With r2SCAN+D4, we obtain for Au1 F1 O1 (space group #148) a volume of 15 Å³/atom.
With DFT-r2SCAN, we obtain for B2 C1 O1 (space group #119) a volume of 8 Å³/atom.
Calculations on Al1 B1 P2 (space group #160) (under uniaxial strain of +1% in the [11-20] direction) with DFT (LDA) yield a volume of 16 Å³/atom.
Calculations on pekovite (SrSi2B2O8) (without spin polarization) with DFT-r2SCAN yield a volume of 11 Å³/atom. As measured, SrSi2B2O8 (Pnma) has a volume of 11.08 Å³/atom (diffraction).
Calculations on In2 Te6 Zn3 (space group #146) with HSE06+D3 yield a volume of 30 Å³/atom.
Calculations on As1 Cs1 H2 Zn2 (space group #164) with r2SCAN+rVV10 yield a volume of 20 Å³/atom.
With DFT-r2SCAN, we obtain for CaZn7Fe2O10 (space group Cm) a volume of 12 Å³/atom.
With r2SCAN+rVV10, we obtain for Cs3 F7 Hg2 (space group #139) a volume of 21 Å³/atom.
With DFT-r2SCAN, we obtain for Zr3TlC (space group Pm-3m) a volume of 19 Å³/atom.
With r2SCAN+rVV10, we obtain for α-quartz GeO2 (space group P3121) a volume of 13 Å³/atom. In the lab, it shows a volume of 13.53 Å³/atom (diffraction).
Calculations on Lu2 O6 Sc1 Y1 (space group #155) (pressurized to 4.5 GPa) with DFT-PBE yield a volume of 14 Å³/atom.
Calculations on LiWN2H3 (space group P-6m2) with vdW-DF3-opt2 yield a volume of 9 Å³/atom.
Calculations on S2 Te1 Zn3 (space group #119) with r2SCAN+D3(BJ) yield a volume of 22 Å³/atom.
With DFT-PBEsol, we obtain for K1 La1 S2 (space group #166) ((0001)-plane biaxial strain: +3%) a volume of 29 Å³/atom. As measured, unstrained K1 La1 S2 (R-3m) has a volume of 28.79 Å³/atom (300 K, diffraction).
Calculations on Rh2H3 (space group P-4m2) with DFT-r2SCAN yield a volume of 8 Å³/atom.
Calculations on Co2 Cs2 O5 (space group #155) with r2SCAN+U+rVV10 yield a volume of 22 Å³/atom.
Calculations on cubic K2SiF6 (space group #225) with vdW-DF-cx yield a volume of 15 Å³/atom. Measurements on it find a volume of 14.99 Å³/atom (diffraction).
Calculations on GaAl2PAs2 (space group Cm) with BLYP+D3 yield a volume of 23 Å³/atom.
Calculations on Al1 N2 Sc1 (space group #156) ((0001)-plane biaxial strain: -4.5%) with LAK yield a volume of 12 Å³/atom.
With PET-OMAD-S (machine-learned potential), we obtain for tetragonal BaMoO4 a volume of 16 Å³/atom. In the lab, it shows a volume of 16.67 Å³/atom (298 K, diffraction).
Calculations on Ba1 Ge1 K1 P2 (space group #69) with r2SCAN+rVV10 yield a volume of 30 Å³/atom.
Calculations on As1 B2 N1 (space group #115) with DFT-r2SCAN yield a volume of 10 Å³/atom.
With DFT-r2SCAN, we obtain for Pd1 Sn1 U1 (space group #186) a volume of 23 Å³/atom.
Calculations on C2 Si1 Ti1 (space group #156) (under uniaxial strain of +2.25% in the [11-20] direction) with DFT-PBEsol yield a volume of 12 Å³/atom.